Calculations on Sr2MnMoO6 in No. 87 with r2SCAN+U yield a rigidity modulus of 69.9 GPa, an elastic modulus of 182 GPa, a Poisson's ratio (μ) of 0.30, a D_calc of 5.67 g/cc, a bulk modulus (K) of 155 GPa and a universal anisotropic index of 0.30. In the lab, Sr2MnMoO6 ((NH4)3FeF6 type, Fm-3m) shows a density of 5.516 g/cm³ (X-ray density). With r2SCAN meta-GGA, we obtain for TaRu2Ge in Fm-3m a N(E) within ~0.2 eV of EF of 1.320 states/eV per atom, a ⟨vF⟩ of 1.944 10⁵ m/s, a direction-averaged Drude plasma frequency of 3.712 eV and an orientation-averaged ρλ product of 10.32 10⁻¹⁶ Ω m². With DFT (PBEsol), we obtain for Y6Al2C in Fm-3m (remark: without LO-TO splitting) a maximum zone-center phonon frequency (no LO-TO splitting) of 452 1/cm. With HSE06 hybrid DFT, we obtain for AgBi2CuO2Se2 in No. 115 a computed band-gap energy of 1.15 eV. Calculations on Ba2CuGa7 in P4mm with r2SCAN meta-GGA yield a lightness (L*) of 81, an a* value of 1, a CIE 1976 b* coordinate of 1 and a C*ab of 1. Calculations on a V_O center in Ge(SeO3)2 in No. 14 (at (0.28, 0.16, 0.98), Wyckoff 4e, for the growth condition that minimizes the defect's E_f) with r2SCAN with HSE06 band edges yield a formation energy ΔEf with the Fermi level at the center of the bandgap of 1.96 eV. With r2SCAN+rVV10, we obtain for C9H9N3O6RbS2V in No. 2 a mean atoms-in-molecules (AIM) basin volume for Rb of 26.3 Å³, a mean atoms-in-molecules (AIM) basin volume for V of 7.8 Å³, a mean atoms-in-molecules (AIM) basin volume for C of 9.4 Å³, a mean atoms-in-molecules (AIM) basin volume for O of 17.4 Å³, a mean atoms-in-molecules (AIM) basin volume for N of 11.1 Å³ and a mean atoms-in-molecules (AIM) basin volume for H of 5.2 Å³. Calculations on TiPt2 in No. 63 with r2SCAN meta-GGA yield an unscreened Drude plasma frequency ħω_p of 3.95 eV, a smallest eigenvalue of the unscreened plasma frequency tensor of 2.97 eV, a lowest volume plasmon energy Ep of 11.85 eV, a solar absorptivity of the opaque material of 44 %, a visible light transmittance of a 10 nm film of 16 % and a spectral width of the indefinite-permittivity range of 0.00 eV. Calculations on ScZrAs2 in No. 141 with r2SCAN meta-GGA yield a wavelength of the dip in R(λ) of 750 nm and a dip reflectance of 33 %. Calculations on melt-quenched amorphous Ge0.37Se0.3As0.22S0.11 with r2SCAN with HSE06's shift (remark: a learned potential made the glass) yield a refractive index at 1550 nm of 3.207. With HSE06 hybrid DFT, we obtain for a (110) slab of Pd8In (~12 Å slab cut parallel to {100} of the cubic parent structure, with Ni occupying the outermost Pd sites) (remark: doubtful: the run may have ended in a false, metastable or unconverged electronic or spin state) a vacuum work function of 3.93 eV. Calculations on the (11-20) face of BaSrPdGa in No. 160 (8.9 Å thick film) with r2SCAN meta-GGA yield a vacuum work function of 2.78 eV. With r2SCAN meta-GGA, we obtain for NaAg5F8 in C2 a mean atoms-in-molecules (AIM) charge on Na of 0.91 e, a mean atoms-in-molecules (AIM) charge on Ag of 0.97 e and a mean atoms-in-molecules (AIM) charge on F of -0.72 e. With DFT-LDA, we obtain for RuGe2 in No. 12 (uniaxial strain ε = +1% along [100]) a mean atomic volume of 15.3 Å^3/atom. Calculations on a V_F center in Rb2NaHoF6 in No. 87 (on the 4e position, fractional coordinates 0, 0, 0.26) with r2SCAN with HSE06 band edges yield a no. of unpaired electrons for defect charge +1 of 0.00, a no. of unpaired electrons for defect charge 0 of 1 and a no. of unpaired electrons for defect charge -1 of 0.00. Calculations on Rb3ZrS3 in C2/m with r2SCAN+rVV10 yield a mean atomic volume of 33.2 Å^3/atom. Calculations on K2CdSnCl6 in No. 146 with r2SCAN+rVV10 yield a DOS effective mass md* of the conduction band of 1.0 m_0, an effective density of states at the conduction band edge at 300 K of 2.6e+19 cm^-3, an energy separation to the next conduction band of 1.50 eV, an effective mass (holes) of 1.1 m_0, a mh* (DOS) of 3.3 m_0 and an effective valence band density of states (300 K) of 1.5e+20 cm^-3. Calculations on LaCu3Ga2 in Cmmm with r2SCAN meta-GGA yield a lanthanum electric field gradient (Vzz) of 3.09 ×10²¹ V/m², a quadrupole asymmetry parameter for lanthanum of 0.96, an absolute value of the nuclear quadrupole coupling constant of lanthanum of 15.4 MHz, a highest nuclear quadrupole resonance frequency of lanthanum of 2.97 MHz, a gallium electric field gradient (Vzz) of 3.68 ×10²¹ V/m² and a quadrupole asymmetry parameter for gallium of 0.15. Calculations on ordered Ba0.75Ca0.25Te in No. 65 ((001) biaxial strain, ε = +2%) with r2SCAN meta-GGA yield a maximum first-shell bond length around calcium of 3.417 Å and an out-of-plane strain normal to (001) of -1.411 %. With r2SCAN meta-GGA, we obtain for amorphous Zr40Al34Hf26 oxide (remark: a learned potential made the glass) a static relative permittivity εr of 17.568. With r2SCAN+U, we obtain for SrMn(SeO4)2 in No. 148 (remark: without LO-TO splitting) a maximum zone-center phonon frequency (no LO-TO splitting) of 895 1/cm. Calculations on a Ti_Nb center (8-fold site) in NaNb3O8 in No. 72 (1-in-6 replacement) with DFT (PBEsol) (remark: doubtful) yield a total spin moment ms of the cell of 0.254 μB and a highest spin magnetic moment among all atomic sites of 0.023 μB. Calculations on the (0 0 1) face of Y2Ge3 in No. 71 (12.5 Å thick film) with r2SCAN+SOC yield a computed band-gap energy of 0.00 eV. With HSE06 + SOC, we obtain for mobile holes (h⁺) in BiRhTeO6 in No. 163 a S at carrier concentration 1e+18 cm⁻³ and T = 300 K of 646 uV/K, a S at carrier concentration 1e+19 cm⁻³ and T = 300 K of 448 uV/K, a S at carrier concentration 1e+20 cm⁻³ and T = 300 K of 253 uV/K and a S at carrier concentration 1e+21 cm⁻³ and T = 300 K of 86 uV/K. With r2SCAN+rVV10, we obtain for Ce4As3 in No. 220 an occupied As 4p band center relative to the Fermi level of -2.87 eV. With r2SCAN+U, we obtain for Mn(SO4)2 in No. 146 a B0 of 53 GPa. With DFT-LDA, we obtain for VReFe4 in No. 216 (+2% biaxial strain parallel to (001), zero out-of-plane strain) a strain energy Es of 18.94 meV atom⁻¹ and a mean in-plane normal stress in the tension-positive convention of 13.08 GPa. Calculations on ZnAs in Pbca with an optimally tuned hybrid with spin-orbit coupling yield a computed band-gap energy of 0.81 eV. Measurements on ZnAs (Pbca) find a band gap of 0.9 eV (diffuse reflectance). Calculations on a V_O center in CaTa2O(P4O13)(P2O7) in No. 12 (Wyckoff 4i, x = 0.28, y = 0, z = 0.46, growth conditions giving the defect its lowest formation energy) with r2SCAN with HSE06 band edges (remark: further charges may be stable) yield a formation energy ΔEf with the Fermi level at the center of the bandgap of 0.08 eV. Calculations on mobile holes (h⁺) in SrPS4 in No. 2 with r2SCAN + SOC yield a S at carrier concentration 1e+18 cm⁻³ and T = 300 K of 500 uV/K, a S at carrier concentration 1e+19 cm⁻³ and T = 300 K of 305 uV/K, a S at carrier concentration 1e+20 cm⁻³ and T = 300 K of 137 uV/K and a S at carrier concentration 1e+21 cm⁻³ and T = 300 K of 37 uV/K. Calculations on Ba2MnTaO6 in No. 15 with r2SCAN+U yield a max. atomic-sphere spin moment ms of 3.40 μB and a stabilization energy of the best altermagnetic state over the best competing magnetic state of -20 meV per magnetic atom. With r2SCAN meta-GGA, we obtain for LaCoCuGe2 in No. 119 a normalized volume derivative of the magnetic moment, (V/M)(dM/dV) of 0.59 and a bulk modulus (K) of 103 GPa.